r2SCAN run on hexagonal FeGe in P6/mmm, -3% biaxial strain in the (10-10) plane finished: volume = 14.1 Å³ per atom [experiment: unstrained FeGe (P213): volume 12.89 Å³/atom (diffraction)]